DFT results

| formula | space group | system | functional | remark | result | experiment |
|---|---|---|---|---|---|---|
| Ni8Rh6Pt | P-1 | - | r2SCAN | - | N(EF) 1.01 per eV per atom | - |
| a-Si0.93Al0.07O0.122N1.229 | - | - | r2SCAN+rVV10 | a learned potential made the glass | isochoric specific heat capacity from harmonic phonons at 500 K 0.957 kJ/(kg K); isochoric specific heat capacity from harmonic phonons at 600 K 1.03 kJ/(kg K) | - |
| TiTeSe4 | P2/m | - | HSE06 | - | calculated band-gap energy 0.5 eV | - |
| CaCuSn2 | Cmcm | - | r2SCAN | - | wavelength of the reflectance dip 530 nm; reflectivity at the dip 52 % | - |
| cesium lead carbonate fluoride | P-6m2 | - | r2SCAN | - | VB1–VB2 splitting 0.70 eV | - |
| strontium selenate | P21/c | neutral Sr vacancy defect, Sr-rich conditions | r2SCAN | - | formation energy of the unrelaxed defect 13.04 eV; change in net magnetic moment 2 μ_B | - |
| Ca5Al2Sb6 | Pbam | - | r2SCAN+rVV10 | - | bulk modulus B 45 GPa | bulk modulus 39.4 GPa (polycrystal, 300 K, ultrasonic sound velocities) |
| amorphous 69Ta2O5·31La2O3 | - | - | r2SCAN with HSE06's shift | a learned potential made the glass | calculated Eg (Tauc) 4.932 eV; refractive index at 633 nm 2.054 | - |
| OsPS | P21/c | electrons | HSE06 + spin-orbit coupling | - | (PF/τ)_max (300 K) 9.1 ×10¹⁰ W/(m K² s); (PF/τ)_max (600 K) 27 ×10¹⁰ W/(m K² s); (PF/τ)_max (900 K) 44 ×10¹⁰ W/(m K² s) | - |
| Cmcm SrSn(111) on F-43m SiGe(110) | - | - | r2SCAN+rVV10 | - | minimum atom–atom distance between film and substrate 2.61 angstrom; interfacial dipole energy -1.63 eV | - |
| amorphous Si50Mg27Y23 oxide | - | - | r2SCAN+rVV10 | a learned potential made the glass; this method failed its lab check; its conductivities tend to be low | Allen–Feldman κ at 600 K 1.03 W/(m K) | - |
| Sr8MgPd2 | C2/m | - | r2SCAN | - | unscreened plasma frequency 2.14 eV; rms electron group velocity at EF 2.79 ×10⁵ m/s; ρ·λ 33.3 ×10⁻¹⁶ Ω m²; ħω_p,min 1.97 eV; ħω_p (max) 2.35 eV; ρλ product along the best axis 28.2 ×10⁻¹⁶ Ω m² | - |
| C13H15NO5S | P-1 | - | r2SCAN+rVV10 | - | 2p-projected electron count per C site in the occupied bands 2.8; carbon 2p band centre (filled states only, valence band top at zero) -4.98 eV; 1s-projected electron count per H site in the occupied bands 0.7; hydrogen 1s band centre (filled states only, valence band top at zero) -5.21 eV; 2p-projected electron count per O site in the occupied bands 4.5; oxygen 2p band centre (filled states only, valence band top at zero) -3.77 eV | - |
| MgIn2S4 | Fd-3m | Co on Mg's site, in the growth that favours it most | r2SCAN with HSE06 band edges | - | formation energy for EF in the middle of the band gap 0.14 eV | - |
| Bi(0001) on AlF3(11−20) (rhombohedral trifluoride structure) | - | - | r2SCAN+rVV10 with HSE06 band edges | - | Schottky barrier Φn 1.71 eV | - |
| YZr2Nb | P4/mmm | - | r2SCAN | - | bulk modulus B 76 GPa | - |
| HfNiPdSn | F-43m | - | r2SCAN | - | small-sphere absorption in water over the 400–700 nm range 13 μm²/μm³; small-sphere absorption in water over the 700–1350 nm range 5.8 μm²/μm³ | - |
| RbGaH2 | Pnma | T = 300 K | r2SCAN | - | force from third-order IFCs as % of that from second-order IFCs at classical thermal displacements 22 | - |
| sodium trisulfide | C2/c | - | r2SCAN shifted to the HSE06 gap | - | calculated absorption onset relative to the band gap 0.94 eV; direct optical absorption onset E_onset at 10 μm⁻¹ 3.70 eV; coefficient of direct absorption for 589 nm light 0.00 per μm; photovoltaic efficiency limit of a 0.5 μm film from direct optical transitions 5.4 % | - |
| SrNiGeSi2 | I4mm | - | r2SCAN | - | average interband ε₂ between 800 and 2500 nm 33 | - |
| KGaSe2 | C2/c | - | r2SCAN + spin-orbit coupling | - | valence-band spin-splitting energy 0.00 meV; k-linear spin-splitting coefficient of the valence band 0.00 eV Å; spin-splitting energy ΔE (CB) 0.00 meV; linear spin-splitting coefficient of the conduction band 0.00 eV Å | - |
| PdGeIrO6 | P-31c | - | r2SCAN | - | unscreened plasma frequency 1.56 eV; rms electron group velocity at EF 1.82 ×10⁵ m/s; ρ·λ 40.5 ×10⁻¹⁶ Ω m²; ħω_p,min 1.46 eV; ħω_p (max) 1.75 eV; ρλ product along the best axis 33.4 ×10⁻¹⁶ Ω m² | - |
| ordered Ba0.5Sr0.5AgO2 | I4/mmm | - | r2SCAN | - | N_4d(EF) of Ag in states/(eV·Ag atom) 0.21; N_5d(EF) of Ba in states/(eV·Ba atom) 0.006; N_4d(EF) of Sr in states/(eV·Sr atom) 0.007; N_2p(EF) of O in states/(eV·O atom) 0.15 | - |
| V3Si2O8 | Pc | - | r2SCAN+U | - | phonon free energy Fph(50 K) 87 meV per atom; phonon free energy Fph(100 K) 86 meV per atom; phonon free energy Fph(200 K) 81 meV per atom; phonon free energy Fph(298 K) 71 meV per atom; phonon free energy Fph(600 K) 6 meV per atom; phonon free energy Fph(1000 K) -133 meV per atom | - |
| LaMnPb | P4/nmm | - | PBEsol | not the ground state; without LO-TO splitting | top zone-centre optical mode 158 cm⁻¹ | - |
| BeGeCl4 | Cmcm | - | r2SCAN+rVV10 | - | electron effective mass parallel to the layers 0.56 m_e; n-type DOS effective mass 2.6 m_e; effective conduction band density of states (300 K) 1.1e+20 per cm³; energy difference between the first and second conduction bands 0.00 eV; hole effective mass 1.1 m_e; effective mass of holes within the layers 0.78 m_e | - |
| Cs2Cd2SnTe4 | C2/m | - | r2SCAN+rVV10 shifted to the HSE06 gap | - | 589 nm refractive index for polarization 8° off the c-axis 3.02; refractive index for 589 nm light polarised parallel to the b-axis 3.25; refractive index at 589 nm nearly parallel to a* 3.39 | - |
| YCuGe2 | P21/m | - | r2SCAN | - | imaginary dielectric function ε2 (interband only) at 0.5 eV 42; imaginary dielectric function ε2 (interband only) at 0.75 eV 44; imaginary dielectric function ε2 (interband only) at 1 eV 39; imaginary dielectric function ε2 (interband only) at 1.25 eV 34; imaginary dielectric function ε2 (interband only) at 1.5 eV 31; imaginary dielectric function ε2 (interband only) at 2 eV 27 | - |
| K2U2TiTe6 | C2/m | - | r2SCAN+rVV10 | - | magnitude of the U spin magnetic moment with spin-orbit coupling 2.29 μ_B; magnitude of the Ti spin magnetic moment with spin-orbit coupling 1.01 μ_B; net spin moment with SOC 5.81 μB per formula unit | - |
| In3MoO7 | P21 | - | r2SCAN+U | without LO-TO splitting | top zone-centre optical mode 894 cm⁻¹ | - |
| KCaCrBr6 | P-31c | - | r2SCAN+U+rVV10 | - | energy above the convex hull 46 meV per atom; mass per unit volume 3.48 g/cc | - |
| CrMn2Rh | P4/mmm | - | r2SCAN | - | mean local plus induced spin moment per Cr atom 3.24 μ_B; mean local plus induced spin moment per Mn atom 4.12 μ_B | - |